DFT results

monoclinic InTl₃Li₂Br₆ [C2/m, No. 12] by r²SCAN+rVV10 => atomic volume 30 Å^3/atom
tetragonal In₅AgLa [P4/mmm, No. 123] by r2SCAN => atomic volume 26 Å^3/atom
hexagonal Ga₂Sc [P6/mmm, No. 191] by r2SCAN => atomic volume 17 Å^3/atom; vs lab value: Ga2Sc (Imma): volume = 18.06 Å³/atom (diffraction)
tetragonal digallium pentatelluride [I4/m, No. 87] by PBEsol => atomic volume 30 Å^3/atom
orthorhombic SnIr₂Sb [Pmc2₁, No. 26] by r2SCAN => atomic volume 19 Å^3/atom
orthorhombic Al₃P₂As [C222, No. 21] by r2SCAN => atomic volume 21 Å^3/atom
orthorhombic Rh₄ScGe₂ [Pnma, No. 62] by r2SCAN => atomic volume 15 Å^3/atom
hexagonal Zn₃CuNi₂Sc₃ [P6̄2m, No. 189] by r2SCAN => atomic volume 16 Å^3/atom
tetragonal Sn₂Nb₃ [P4/mbm, No. 127] by PET-OMat-S (machine-learned potential) => atomic volume 20 Å^3/atom
monoclinic Sn₂Cu₂Sr [C2/m, No. 12] by HSEsol+SOC => atomic volume 22 Å^3/atom
rhombohedral Hf₅Sc₃As₈ [R3̄m, No. 166] by r2SCAN => atomic volume 20 Å^3/atom
orthorhombic ordered PbZr₀.₄Ti₀.₆O₃ [Pmm2, No. 25] by r²SCAN+U => atomic volume 14 Å^3/atom
orthorhombic BaSbO₂At [Cmcm, No. 63] by r²SCAN+rVV10 => atomic volume 25 Å^3/atom
cubic AlCoFeTa [F4̄3m, No. 216] by r2SCAN => atomic volume 13 Å^3/atom
Y3Zn2Ag [P-3m1] by LDA => atomic volume 21 Å^3/atom
tetragonal ordered Mg₀.₅Zn₀.₅Se [P4̄m2, No. 115] by r2SCAN => atomic volume 24 Å^3/atom
NaLi2TaO4 [C2/m] by BLYP => atomic volume 12 Å^3/atom
Bi(N3)3 [P-1] by r²SCAN+rVV10 => atomic volume 13 Å^3/atom
tetragonal Ga₃K [I4̄m2, No. 119] by r2SCAN => atomic volume 24 Å^3/atom; vs lab value: volume = 24.30 Å³/atom (diffraction)
cubic ordered KTa₀.₇₅Nb₀.₂₅O₃ [Im3̄m, No. 229] by SevenNet-0 (machine-learned potential) => atomic volume 13 Å^3/atom
hexagonal InTlThF₆ [P6̄, No. 174], +3% biaxial strain in the (0001) plane by PBEsol => atomic volume 18 Å^3/atom
orthorhombic Al₃CuTi₂ [Cmmm, No. 65] by EAM (force field) (remark: doubtful: it relaxed to a cell whose proportions differ from the given one's by over 8%) => atomic volume 16 Å^3/atom
monoclinic MnCr₂Ge [P2₁/m, No. 11] by r2SCAN => atomic volume 15 Å^3/atom
tetragonal Ag₃Pd₂Hf [P4/mmm, No. 123] by r2SCAN => atomic volume 17 Å^3/atom
tetragonal Ti₂Ba₃Te₆ [I4/mmm, No. 139] by MACE-MPA-0 (machine-learned potential) => atomic volume 37 Å^3/atom
tetragonal Ir₁₂Ru₃Co [P4/mmm, No. 123] by r2SCAN => atomic volume 14 Å^3/atom
Ba2ZrTiS6 [Fm-3m] by MACE-MPA-0 (machine-learned potential) => atomic volume 24 Å^3/atom
tetragonal Cu₂Pd₆Hf₁₇ [I4/mmm, No. 139] by PBEsol => atomic volume 19 Å^3/atom
cubic VTa₃C₄ [Pm3̄m, No. 221], +1.6% uniaxial strain along [001] by PBEsol => atomic volume 11 Å^3/atom
NiAsS [Pmn21] by TM => atomic volume 15 Å^3/atom; vs lab value: NiAsS (P213): volume = 15.28 Å³/atom (diffraction)
tetragonal Pd₈Co [I4/mmm, No. 139] by PET-OMat-S (machine-learned potential) => atomic volume 15 Å^3/atom
monoclinic PuBaCl₄ [C2/c, No. 15] by r²SCAN+U => atomic volume 30 Å^3/atom